compound, symmetry, system, method, remark, result, experiment
Cr3Si-type V3Pt, -, under uniaxial strain of -2% in the [111] direction, DFT-PBEsol, -, average volume per atom 13.4 Å^3/atom, unstrained V3Pt (Pm-3n): volume 13.89 Å³/atom (diffraction)
trigonal Mg6Sn2Ge, "P-3m1, trigonal", -, DFT-r2SCAN, -, crystal density 3.46 g cm⁻³; energy relative to competing phases 14 meV atom⁻¹; cohesive energy per atom 2.57 eV/atom, -
Rb2OsO2F4, C2/m, +2.25% shear strain between [010] and [100], DFT-r2SCAN, -, total (electronic + ionic) dielectric constant 7.3, -
orthorhombic MgNiAl4, "Cmcm, orthorhombic", -, DFT-r2SCAN, -, Fermi-level DOS projected onto Ni 3d orbitals (per eV per Ni atom) 0.24; Fermi-level DOS projected onto Al 3p orbitals (per eV per Al atom) 0.27, -
LaPt2(111)/Ar(111) stack, -, -, r2SCAN+rVV10, this method failed a lab check: work of separation, work of separation (WoS) 0.14 J m-2, -
monoclinic PuNbO4, "C2/c, monoclinic", -, DFT-r2SCAN, -, formation energy per atom -3.27 eV/atom, -
GaN channel with an AlPrO3 dielectric, -, -, r2SCAN with hybrid band edges, a learned potential made the glass; this method failed a lab check: barrier for electrons; 4f levels left out, conduction-edge offset (AlPrO3 minus GaN) 1.931 eV, -
rhombohedral RbGdO2, "R-3m, rhombohedral", T/K = 600, DFT-r2SCAN, -, a-axis κph within one 100 nm crystallite 3.3 W/m·K; phonon thermal conductivity in the b direction inside one 100 nm grain 3.3 W/m·K; c-axis κph within one 100 nm crystallite 1.5 W/m·K, -